Computed values

[r2SCAN+rVV10] Rb2YNpSe4 [P2/m]: E above hull = 3 meV per atom, E_coh per atom = 4.63 eV per atom, mass per unit volume = 5.42 g/cm3, formation energy with SOC = -1.868 eV per atom
[r2SCAN0] GaInSSe [R3m]: calculated E_g^dir = 2.353 eV
[HSEsol] Ti4BaO6 [P4/mmm]: D(E) averaged from about 0.4 eV below to about 0.4 eV above E_F = 0.312 states/eV per atom
[r2SCAN+rVV10] PbRbBr3 [Pnma]: electric field gradient (EFG) V_zz at rubidium nuclei = -0.84 ×10²¹ V/m², EFG asymmetry parameter η at the Rb site = 0.90, Rb quadrupolar coupling constant C_Q (absolute value) = 2.72 MHz, highest pure quadrupole resonance frequency of rubidium = 1.53 MHz, electric field gradient (EFG) V_zz at lead nuclei = -10.9 ×10²¹ V/m², EFG asymmetry parameter η at the Pb site = 0.82
[DFT (PBEsol)] Pb4CdMgS2Se4 [Cm] (remark: doubtful): average electronic part of the relative permittivity = 14.43, directionally averaged long-wavelength refractive index = 3.799
[DFT (r2SCAN)] Al7ScN8 [Cm], at 600 K: lattice thermal conductivity κ_L in the a direction = 40 W/m·K, lattice contribution to the b-axis thermal conductivity = 43 W/m·K, LTC along the c-axis = 42 W/m·K
[PBEsol+D3(BJ)-ATM] tetragonal IrV, +1.8% shear strain between [110] and [001] (remark: without LO-TO splitting): maximum zone-center phonon frequency (no LO-TO splitting) = 262 cm^-1
[DFT (r2SCAN)] SmKF4 [Pnma]: K_0 = 69 GPa
[HSE06+SOC] TiSc3Ag3S8 [R-3m], free holes: thermopower at 600 K for a doping level of 1e+18 cm⁻³ = 677 uV/K, thermopower at 600 K for a doping level of 1e+19 cm⁻³ = 480 uV/K, thermopower at 600 K for a doping level of 1e+20 cm⁻³ = 291 uV/K, thermopower at 600 K for a doping level of 1e+21 cm⁻³ = 121 uV/K
[DFT (r2SCAN)] (001)-oriented Tm11Ce4S22 surface [C2/m], terminated by a half-occupied layer of S, with S and 2 S beneath: E_vac − E_F = 4.41 eV
[r2SCAN+rVV10 with HSE06 band edges] LiCoO2 (10-14)/HfPdSn (100) interface: valence band offset ΔE_v (positive if lower in HfPdSn) = -2.32 eV, conduction band offset ΔE_c (positive if lower in HfPdSn) = 1.35 eV
[TM] 8H-SiC, +3.6% shear strain between [11-20] and [1-100]: calculated energy band gap = 1.38 eV; vs experiment: unstrained SiC (8-layer polytype, P63mc): band gap 2.8 eV (optical)